| Compound | Symmetry | Case | Functional | Remark | Result | measured |
|---|---|---|---|---|---|---|
| Li-Ni-Au compound LiNi$_2$Au$_9$ | P-3m1, #164 | - | HSE06 | - | wavenumber of the lowest-lying optical phonon at the Brillouin zone centre (negative if imaginary) 40.27 cm⁻¹ | - |
| ordered Ga$_{0.5}$Al$_{0.5}$N | Cm, #8 | - | PBEsol | - | wavenumber of the lowest-lying optical phonon at the Brillouin zone centre (negative if imaginary) 152.0 cm⁻¹; average high-frequency dielectric constant 5.169; directionally averaged long-wavelength refractive index 2.274 | Ga0.5Al0.5N (alloy, P63mc): electronic permittivity = 4.4 (film, in the basal plane, infrared ellipsometry) |
| Rb$_2$TeO$_2$F$_4$ | I4/m, #87 | uniaxially strained by -1.6% along [001] | r²SCAN | - | wavenumber of the lowest-lying optical phonon at the Brillouin zone centre (negative if imaginary) 52.61 cm⁻¹; average high-frequency dielectric constant 2.124; directionally averaged long-wavelength refractive index 1.458; n$_e$ − n$_o$ 0.043 | - |
| In3Al2As5 | R3m | +1.5% uniaxial strain along [0001] | PBEsol | - | wavenumber of the lowest-lying optical phonon at the Brillouin zone centre (negative if imaginary) 33.34 cm⁻¹ | - |
| SnSb$_2$Te$_4$ | R-3m, #166 | uniaxially strained by -1.5% along [1-100] | LDA | - | wavenumber of the lowest-lying optical phonon at the Brillouin zone centre (negative if imaginary) 38.17 cm⁻¹ | - |
| YRu$_2$Cu$_2$C (yttrium ruthenium copper carbide) | P4/mmm, #123 | - | PBEsol | - | wavenumber of the lowest-lying optical phonon at the Brillouin zone centre (negative if imaginary) 78.27 cm⁻¹ | - |
| SrOBr | C2/m, #12 | at 3 GPa | LDA | - | wavenumber of the lowest-lying optical phonon at the Brillouin zone centre (negative if imaginary) 89.70 cm⁻¹ | - |
| Pb5SnS4Se2 | P-3m1 | +2.4% biaxial strain in the (11-20) plane | SevenNet-l3i5 (machine-learned potential) | - | wavenumber of the lowest-lying optical phonon at the Brillouin zone centre (negative if imaginary) -71.09 cm⁻¹ | - |
| Pb$_2$Si$_3$C$_4$Ge | I-4m2, #119 | at the lattice parameters of Sn$_2$Si$_3$C$_4$Ge | HSE06 | - | wavenumber of the lowest-lying optical phonon at the Brillouin zone centre (negative if imaginary) 72.29 cm⁻¹ | - |
| NaAlTe$_2$ (sodium aluminum telluride) | I-42d, #122 | - | PET-MAD-S 1.6 (machine-learned potential) | - | wavenumber of the lowest-lying optical phonon at the Brillouin zone centre (negative if imaginary) 38.64 cm⁻¹ | - |
| W-Ta-Ag compound WTa$_5$Ag$_2$ | P-4m2, #115 | - | HISS | - | wavenumber of the lowest-lying optical phonon at the Brillouin zone centre (negative if imaginary) -58.01 cm⁻¹ | - |
| Au$_2$ZnSb (gold zinc antimonide) | R3m, #160 | - | MACE-MPA-0 (machine-learned potential) | - | wavenumber of the lowest-lying optical phonon at the Brillouin zone centre (negative if imaginary) 60.16 cm⁻¹ | - |
| In$_2$Ga$_2$P$_3$As | P-4m2, #115 | - | LDA | - | wavenumber of the lowest-lying optical phonon at the Brillouin zone centre (negative if imaginary) 48.13 cm⁻¹ | - |
| HfSn$_2$O$_6$ (hafnium tin oxide) | P-31m, #162 | uniaxially strained by +1.2% along [0001] | PBEsol | - | wavenumber of the lowest-lying optical phonon at the Brillouin zone centre (negative if imaginary) 99.24 cm⁻¹; average high-frequency dielectric constant 4.669; directionally averaged long-wavelength refractive index 2.161; n$_e$ − n$_o$ -0.054 | - |
| CsRbOsO$_2$F$_4$ | Cm, #8 | ε$_{biax}$ = +3% in the (001) plane, all other strains zero | r²SCAN | - | wavenumber of the lowest-lying optical phonon at the Brillouin zone centre (negative if imaginary) 43.20 cm⁻¹; average high-frequency dielectric constant 2.469; directionally averaged long-wavelength refractive index 1.571 | - |
| LiPd2Sn | Fm-3m | - | PBEsol | - | wavenumber of the lowest-lying optical phonon at the Brillouin zone centre (negative if imaginary) 119.6 cm⁻¹ | - |
| Pd5Sn | C2/m | +3% biaxial strain in the (010) plane, other dimensions held | PBEsol | - | wavenumber of the lowest-lying optical phonon at the Brillouin zone centre (negative if imaginary) 90.58 cm⁻¹ | - |
| Li$_2$AlRhO$_4$ (lithium aluminum rhodium oxide) | P2/m, #10 | - | PET-OMat-S (machine-learned potential) | - | wavenumber of the lowest-lying optical phonon at the Brillouin zone centre (negative if imaginary) 139.5 cm⁻¹ | - |
| At2I | C2 | - | r²SCAN+D3(BJ) | - | wavenumber of the lowest-lying optical phonon at the Brillouin zone centre (negative if imaginary) 14.99 cm⁻¹ | - |
| SiHBr3 | P63 | at 8 GPa | PET-OMAD-S+D3(BJ) (machine-learned potential) | - | wavenumber of the lowest-lying optical phonon at the Brillouin zone centre (negative if imaginary) 78.59 cm⁻¹ | - |
| Ta$_2$Si$_3$C$_4$Ge | I-4m2, #119 | -1.5% equibiaxial strain in (110) | PBEsol | - | wavenumber of the lowest-lying optical phonon at the Brillouin zone centre (negative if imaginary) 48.49 cm⁻¹ | - |
| Ag-Sn compound AgSn$_2$ | Fm-3m, #225 | +1.6% equibiaxial strain in (111) | PET-OMAD-S (machine-learned potential) | - | wavenumber of the lowest-lying optical phonon at the Brillouin zone centre (negative if imaginary) 92.69 cm⁻¹ | - |
| VWS2Te2 | P-6m2 | - | r²SCAN+rVV10 | - | wavenumber of the lowest-lying optical phonon at the Brillouin zone centre (negative if imaginary) 32.56 cm⁻¹ | - |
| HfTiGeSi3 | C2 | - | PET-OMat-S (machine-learned potential) | - | wavenumber of the lowest-lying optical phonon at the Brillouin zone centre (negative if imaginary) 125.8 cm⁻¹ | - |
| OsSi$_4$As$_4$ | P1, #1 | at the lattice parameters of OsSi$_4$P$_4$ | r²SCAN | - | wavenumber of the lowest-lying optical phonon at the Brillouin zone centre (negative if imaginary) 141.3 cm⁻¹; average high-frequency dielectric constant 13.85; directionally averaged long-wavelength refractive index 3.721 | - |
| Sc$_3$CoAl$_3$Ge$_2$ (scandium cobalt aluminum germanide) | P-62m, #189 | +0.5% equibiaxial strain in (10-10) | SevenNet-l3i5 (machine-learned potential) | - | wavenumber of the lowest-lying optical phonon at the Brillouin zone centre (negative if imaginary) 119.7 cm⁻¹ | - |
| H2InF5 | P1 | - | rVV10 | - | wavenumber of the lowest-lying optical phonon at the Brillouin zone centre (negative if imaginary) 75.28 cm⁻¹ | - |
| ZrIr$_2$As$_2$ (zirconium iridium arsenide) | I4/mmm, #139 | - | MACE-MPA-0 (machine-learned potential) | doubtful: it relaxed to a cell whose proportions differ from the given one's by over 8% | wavenumber of the lowest-lying optical phonon at the Brillouin zone centre (negative if imaginary) 42.01 cm⁻¹ | - |
| Mn3Co4Zn | R-3m | - | MACE-MPA-0 (machine-learned potential) | - | wavenumber of the lowest-lying optical phonon at the Brillouin zone centre (negative if imaginary) 131.6 cm⁻¹ | - |
| Hf$_4$ZnGaC$_2$ (hafnium zinc gallium carbide) | P-6m2, #187 | - | SevenNet-0 (machine-learned potential) | - | wavenumber of the lowest-lying optical phonon at the Brillouin zone centre (negative if imaginary) 34.86 cm⁻¹ | - |
| C24H12Cl4N4O2S8 | P-1 | at 2 GPa | r²SCAN+D3(BJ) | - | wavenumber of the lowest-lying optical phonon at the Brillouin zone centre (negative if imaginary) 48.87 cm⁻¹ | - |
| Y-Zn-Ga compound YZn$_2$Ga$_2$ | I4/mmm, #139 | - | MACE-MPA-0 (machine-learned potential) | - | wavenumber of the lowest-lying optical phonon at the Brillouin zone centre (negative if imaginary) 63.94 cm⁻¹ | - |